Calculated properties

Within r2SCAN, CsAuHgTe$_{2}$ (space group Cmme) is found to have a ΔE$_{f}$ of -0.57 eV per atom.
rhombohedral NaTlGa2Cl8 (space group R-3) was studied in r2SCAN+rVV10, where its density of states effective mass for electrons equals 1.5 m_0, its electron effective density of states (Nc) at room temperature equals 4.5e+19 cm⁻³, its gap to the next-higher conduction band equals 0.28 eV, its hole effective mass m$_{p}$* equals 10 m_0, its valence-band density-of-states effective mass equals 16 m_0 and its 300 K effective density of valence-band states N$_{V}$ equals 1.7e+21 cm⁻³.
Within r2SCAN, SrPd(PO$_{4}$)$_{2}$ (space group C2/c) is found to have an electron effective mass along the b axis of 1.1 m_0, an effective electron mass at 16° to the ab-plane normal of 4.7 m_0 and a conduction-band effective mass at 16° from the a axis of 20 m_0.
VSbO$_{5}$ (space group P2/c) was studied in r2SCAN+rVV10, where its shear modulus of elasticity equals 84 GPa and its Young's modulus equals 214 GPa.
Within r2SCAN+rVV10, a-Al$_{0.67}$Ba$_{0.33}$O$_{1.335}$ (remark: a learned potential made the glass) is found to have a ⟨Z*⟩ of Al of 2.51 e, a ⟨Z*⟩ of Ba of 2.60 e and a ⟨Z*⟩ of O of -1.91 e.
Within MACE-MPA-0 (machine-learned potential), ZrNb$_{3}$CrN$_{5}$ (space group R3m) is found to have an elastic stiffness coefficient c$_{44}$ of 146.5 GPa, a ν$_{VRH}$ of 0.354, a polycrystalline longitudinal elastic wave velocity v$_{l}$ of 7.259 km/s, a transverse sound velocity v$_{t}$ of the polycrystalline aggregate of 3.455 km/s and a Debye temperature derived from elastic moduli of 524.4 K.
Ba$_{3}$Sc$_{2}$Cu$_{2}$O$_{5}$S$_{2}$ (space group I4/mmm) (+0.5% isotropic strain within the (110) plane) was studied in MACE-MPA-0 (machine-learned potential), where its volume equals 17.1 A^3/atom.
Ti$_{6}$ZnIn (space group P4/mmm) was studied in r2SCAN, where its 5p-projected electron count per In site in the occupied bands equals 2.8 and its In 5p-band center vs. E$_{F}$ (occupied states) equals -2.53 eV.
fluorite-type cobalt disilicide (space group Fm-3m) was studied in PET-OMat-S (machine-learned potential) (remark: without LO-TO splitting), where its highest optical phonon frequency at Γ equals 342 1/cm.
Within r2SCAN+rVV10, NaSr4Cu2Si2Cl3 (space group R-3m) is found to have a weighted surface energy γ̄ (Wulff shape) of 0.63 J m-2, a fraction of the Wulff shape covered by the predominant {hkl} family of 36 %, a degree of flatness of the equilibrium particle shape of 1.76, an elongation of the Wulff shape of 1, a sphericity of the equilibrium crystal shape of 0.90 and a nanoparticle formation energy (size 5 nm) of -1.231 eV per atom.
La$_{8}$RuGa$_{2}$ (space group C2/m) was studied in r2SCAN, where its Ga quadrupolar coupling constant C$_{Q}$ (absolute value) equals 15.4 MHz and its highest pure quadrupole resonance frequency of gallium equals 8.11 MHz.
α-tetraphosphorus trisulfide was studied in rev-vdW-DF2, where its ΔE$_{f}$ equals -0.13 eV per atom. In experiments on it, the formation enthalpy is -37 kcal/mol, or -0.229 eV/atom (298 K).
Li$_{2}$ThCl$_{8}$ (space group C2/m) was studied in r2SCAN+rVV10, where its formation energy relative to the convex hull equals 116 meV atom⁻¹, its cohesive energy (E$_{coh}$) equals 3.70 eV per atom, its mass per unit volume equals 2.74 g/cm3 and its spin-orbit-corrected formation energy per atom equals -1.872 eV per atom.
Ag2Sn3Te4 (space group C2/m) was studied in r2SCAN + SOC, where its VB spin splitting equals 0.00 meV, its linear spin-splitting coefficient for holes equals 0.00 eV Å, its energy separation of the spin-split conduction bands equals 0.00 meV and its spin-splitting parameter α of the conduction band equals 0.00 eV Å.
Within r2SCAN+rVV10, the (010) surface of MgHg2Se2S (space group Cmc21) is found to have a surface energy σ of 0.40 J m-2.
bismuth oxyselenide (Bi$_{2}$O$_{2}$Se) (space group I4/mmm) was studied in PBEsol, where its volume equals 18.2 A^3/atom. Measurements on Bi2O2Se (I4/mmm) find a volume of 18.49 Å³/atom (diffraction).
Cu$_{2}$C$_{4}$N$_{2}$H$_{3}$SCl (space group P-1) was studied in r2SCAN+rVV10, where its E$_{exfol}$ equals 19.9 meV Å⁻², its exfoliation energy equals 23 meV atom⁻¹, its single-layer ionisation potential equals 3.77 eV and its electron affinity (EA) of a single layer equals 2.38 eV.
RuRhPt$_{2}$ (space group R3m) was studied in r2SCAN, where its stiffness coefficient c$_{11}$ equals 499 GPa, its stiffness coefficient c$_{12}$ equals 203 GPa, its stiffness coefficient c$_{13}$ equals 176 GPa, its stiffness coefficient c$_{33}$ equals 456 GPa, its stiffness coefficient c$_{44}$ equals 83.8 GPa and its stiffness coefficient c$_{14}$ equals 19.7 GPa.
Within HSE06, O vacancy in BaMg(CO3)2 (space group R-3c) is found to have a trap level E$_{t}$ − E$_{v}$ (+2/0) of 2.83 eV, a trap depth E$_{c}$ − E$_{t}$ (+2/0) of 3.45 eV, a trap level E$_{t}$ − E$_{v}$ (0/-1) of 5.41 eV, a trap depth E$_{c}$ − E$_{t}$ (0/-1) of 0.87 eV, a trap level E$_{t}$ − E$_{v}$ (-1/-2) of 6.23 eV and a trap depth E$_{c}$ − E$_{t}$ (-1/-2) of 0.05 eV.
C$_{12}$H$_{10}$O$_{12}$Pb$_{3}$ (space group C2/c) was studied in r2SCAN+rVV10, where its average Bader charge of Pb equals 1.49 e, its average Bader charge of H equals 0.06 e, its average Bader charge of C equals 0.85 e and its average Bader charge of O equals -1.27 e.
cubic monocalcium silicate perovskite (-4.5% uniaxial deformation along [001]) was studied in r2SCAN, where its CBM effective mass equals 0.40 m_0.
Ca$_{2}$TaWO$_{6}$ (space group P2$_{1}$/c) was studied in r2SCAN+U, where its paramagnetic Curie temperature θ$_{p}$ equals -154 K.
Ta$_{2}$NbIrNi$_{2}$ (space group I4mm) was studied in PBEsol, where its density of states within about 0.4 eV of the Fermi energy equals 0.908 states/eV per atom, its arithmetic mean of the Voigt and Reuss shear moduli equals 77.11 GPa, its E$_{Hill}$ equals 208.9 GPa, its highest zone-center phonon frequency of the computed cell equals 240.6 1/cm, its mixing enthalpy with respect to P4/mmm Nb$_{3}$IrNi$_{2}$ and P4/mmm Ta$_{3}$IrNi$_{2}$ equals -1.393 meV atom⁻¹ and its ν$_{VRH}$ equals 0.354.
Sr$_{2}$TaMoO$_{6}$ (space group P2$_{1}$/c) was studied in r2SCAN+U, where its principal EFG component V$_{zz}$ at the Sr site equals -3.86 ×10²¹ V/m², its electric field gradient asymmetry η at the strontium nucleus equals 0.85, its Sr quadrupolar coupling constant C$_{Q}$ (absolute value) equals 28.5 MHz, its highest pure quadrupole resonance frequency of strontium equals 4.45 MHz, its principal EFG component V$_{zz}$ at the Ta site equals 1.55 ×10²¹ V/m² and its electric field gradient asymmetry η at the tantalum nucleus equals 0.66.